At the r²SCAN level, ordered WGe₀.₅Si₁.₅ (P4mm) shows a shear modulus μ of 194 GPa and a Young's modulus E of 451 GPa.
At the r²SCAN+rVV10 level, CaSb2Te4 (R-3m) shows a shear modulus μ of 20.0 GPa, a Young's modulus E of 49.6 GPa, a Poisson's coefficient ν of 0.24, a volumetric mass density of 5.72 g cm⁻³, an inverse volume compressibility of 30.8 GPa and a universal elastic anisotropy index of 1.3.
At the r²SCAN+U level, MnPtO4 (P21/c) shows a shear modulus μ of 119 GPa, a Young's modulus E of 304 GPa, a Poisson's coefficient ν of 0.28, a volumetric mass density of 8.70 g cm⁻³, an inverse volume compressibility of 228 GPa and a universal elastic anisotropy index of 1.4.
At the r²SCAN level, Y8GeSe4S3 (R-3m) shows a shear modulus μ of 51.1 GPa, a Young's modulus E of 128 GPa, a Poisson's coefficient ν of 0.25, a volumetric mass density of 5.37 g cm⁻³, an inverse volume compressibility of 84.6 GPa and a universal elastic anisotropy index of 1.1.
At the r²SCAN level, ordered GeTe₀.₅Se₀.₅ (R3̄m) shows a shear modulus μ of 46.7 GPa, a Young's modulus E of 110 GPa, a Poisson's coefficient ν of 0.18, a volumetric mass density of 5.99 g cm⁻³, an inverse volume compressibility of 56.6 GPa and a universal elastic anisotropy index of 1.0. Measurements on GeTe0.5Se0.5 (alloy, R3m) find a bulk modulus of 43 GPa (synchrotron powder XRD in a diamond anvil cell).
At the r²SCAN+rVV10 level, NaSb₂Te₄ (R3̄m) shows a shear modulus μ of 14 GPa and a Young's modulus E of 37 GPa.
According to r²SCAN, thallium zinc phosphate (P2₁) has a shear modulus μ of 17.8 GPa, a Young's modulus E of 47.5 GPa, a Poisson's coefficient ν of 0.33, a volumetric mass density of 5.75 g cm⁻³, an inverse volume compressibility of 45.6 GPa and a universal elastic anisotropy index of 0.84.
At the r²SCAN level, Ba₂Pd₆SbAs (R3̄m) shows a shear modulus μ of 22.5 GPa, a Young's modulus E of 62.0 GPa, a Poisson's coefficient ν of 0.38, a volumetric mass density of 8.02 g cm⁻³, an inverse volume compressibility of 85.2 GPa and a universal elastic anisotropy index of 1.2.
According to r²SCAN+rVV10, RbBiGeS4 (P21/c) has a shear modulus μ of 14.8 GPa, a Young's modulus E of 36.4 GPa, a Poisson's coefficient ν of 0.23, a volumetric mass density of 4.37 g cm⁻³, an inverse volume compressibility of 21.9 GPa and a universal elastic anisotropy index of 0.87. As measured, RbBiGeS4 (monoclinic) has a density of 4.287 g/cm³ (153 K, calculated from X-ray cell).
According to r²SCAN, Ba₂Zn₅Ga₃ (P4̄m2) has a shear modulus μ of 25.1 GPa, a Young's modulus E of 64.7 GPa, a Poisson's coefficient ν of 0.29, a volumetric mass density of 6.15 g cm⁻³, an inverse volume compressibility of 51.2 GPa and a universal elastic anisotropy index of 0.99.
At the r²SCAN+rVV10 level, InSbTe₃ (P2₁/m) shows a shear modulus μ of 14 GPa and a Young's modulus E of 37 GPa.
According to r²SCAN+U, melanothallite (Cu₂OCl₂) has a shear modulus μ of 14 GPa and a Young's modulus E of 38 GPa.
According to r²SCAN, Sc4Ni3Ir (Pmmm) has a shear modulus μ of 55.0 GPa, a Young's modulus E of 145 GPa, a Poisson's coefficient ν of 0.31, a volumetric mass density of 7.16 g cm⁻³, an inverse volume compressibility of 130 GPa and a universal elastic anisotropy index of 0.10.
At the r²SCAN+rVV10 level, LaB (Cmcm) shows a shear modulus μ of 19.7 GPa, a Young's modulus E of 52.3 GPa, a Poisson's coefficient ν of 0.33, a volumetric mass density of 5.61 g cm⁻³, an inverse volume compressibility of 45.8 GPa and a universal elastic anisotropy index of 25.
According to r²SCAN+U, K2CeMnO4 (P2/m) has a shear modulus μ of 40 GPa and a Young's modulus E of 102 GPa.
At the r²SCAN level, Bi₆ZnO₇(PO₄)₂ (C2) shows a shear modulus μ of 25.8 GPa, a Young's modulus E of 67.5 GPa, a Poisson's coefficient ν of 0.31, a volumetric mass density of 7.82 g cm⁻³, an inverse volume compressibility of 57.8 GPa and a universal elastic anisotropy index of 2.2.
According to r²SCAN, Ta₈Ni (I4/mmm) has a shear modulus μ of 72.4 GPa, a Young's modulus E of 194 GPa, a Poisson's coefficient ν of 0.34, a volumetric mass density of 16.1 g cm⁻³, an inverse volume compressibility of 204 GPa and a universal elastic anisotropy index of 0.03.
At the r²SCAN+U+rVV10 level, Ni(NO₃)₂·4H₂O (P1̄) shows a shear modulus μ of 13.9 GPa, a Young's modulus E of 36.5 GPa, a Poisson's coefficient ν of 0.31, a volumetric mass density of 2.36 g cm⁻³, an inverse volume compressibility of 28.7 GPa and a universal elastic anisotropy index of 1.6.
At the r²SCAN level, La₂AgAu₃Zn₄ (P4̄m2) shows a shear modulus μ of 12.7 GPa, a Young's modulus E of 36.4 GPa, a Poisson's coefficient ν of 0.43, a volumetric mass density of 9.93 g cm⁻³, an inverse volume compressibility of 89.8 GPa and a universal elastic anisotropy index of 3.2.
According to r²SCAN, Sc₆Zn₅Si (Cmmm) has a shear modulus μ of 48.9 GPa, a Young's modulus E of 123 GPa, a Poisson's coefficient ν of 0.26, a volumetric mass density of 4.74 g cm⁻³, an inverse volume compressibility of 85.1 GPa and a universal elastic anisotropy index of 1.5.
According to r²SCAN, Ti₃NbC₄ (R3̄m) has a shear modulus μ of 205 GPa and a Young's modulus E of 492 GPa. In the lab, Ti0.75Nb0.25C (alloy, Fm-3m) shows a Young's modulus of 497 GPa (nanoindentation).
According to r²SCAN+rVV10, Sr₂BiAs₂ (P4/mbm) has a shear modulus μ of 24.4 GPa, a Young's modulus E of 62.8 GPa, a Poisson's coefficient ν of 0.29, a volumetric mass density of 6.25 g cm⁻³, an inverse volume compressibility of 48.7 GPa and a universal elastic anisotropy index of 0.44.
At the r²SCAN level, ScHf2Zr3 (P-62m) shows a shear modulus μ of 51.7 GPa, a Young's modulus E of 131 GPa, a Poisson's coefficient ν of 0.26, a volumetric mass density of 8.07 g cm⁻³, an inverse volume compressibility of 92.5 GPa and a universal elastic anisotropy index of 0.03.
At the r²SCAN level, Ti₂TaIr (P4₂/mmc) shows a shear modulus μ of 81.6 GPa, a Young's modulus E of 216 GPa, a Poisson's coefficient ν of 0.32, a volumetric mass density of 12.1 g cm⁻³, an inverse volume compressibility of 204 GPa and a universal elastic anisotropy index of 0.52.
At the r²SCAN+rVV10 level, rock-salt PbTe (Fm-3m) shows a shear modulus μ of 28 GPa and a Young's modulus E of 69 GPa. Experimentally, it has a shear modulus of 23.1 GPa and a Young's modulus of 58 GPa.
According to r²SCAN+U, Sr₃Ni₂O₆ (R3̄c) has a shear modulus μ of 72.4 GPa, a Young's modulus E of 183 GPa, a Poisson's coefficient ν of 0.26, a volumetric mass density of 5.65 g cm⁻³, an inverse volume compressibility of 128 GPa and a universal elastic anisotropy index of 0.19.
According to r²SCAN, SrRh₂P₂ (P3₂21) has a shear modulus μ of 55.0 GPa, a Young's modulus E of 144 GPa, a Poisson's coefficient ν of 0.31, a volumetric mass density of 6.39 g cm⁻³, an inverse volume compressibility of 124 GPa and a universal elastic anisotropy index of 0.34.
According to r²SCAN, MgZn2-type ThTc₂ has a shear modulus μ of 10.8 GPa, a Young's modulus E of 31.7 GPa, a Poisson's coefficient ν of 0.47, a volumetric mass density of 12.3 g cm⁻³, an inverse volume compressibility of 169 GPa and a universal elastic anisotropy index of 12.
According to r²SCAN, BaPd₃Sn (Imma) has a shear modulus μ of 27 GPa and a Young's modulus E of 72 GPa.
According to r²SCAN+rVV10, In2Sn3S7 (P21/m) has a shear modulus μ of 26 GPa and a Young's modulus E of 65 GPa.
At the r²SCAN level, HfPt6Sb (P4/mmm) shows a shear modulus μ of 60.2 GPa, a Young's modulus E of 166 GPa, a Poisson's coefficient ν of 0.37, a volumetric mass density of 18.6 g cm⁻³, an inverse volume compressibility of 220 GPa and a universal elastic anisotropy index of 0.15.
At the r²SCAN+U level, La₃MnO₆ (Cmc2₁) shows a shear modulus μ of 44.4 GPa, a Young's modulus E of 117 GPa, a Poisson's coefficient ν of 0.32, a volumetric mass density of 5.91 g cm⁻³, an inverse volume compressibility of 105 GPa and a universal elastic anisotropy index of 0.32.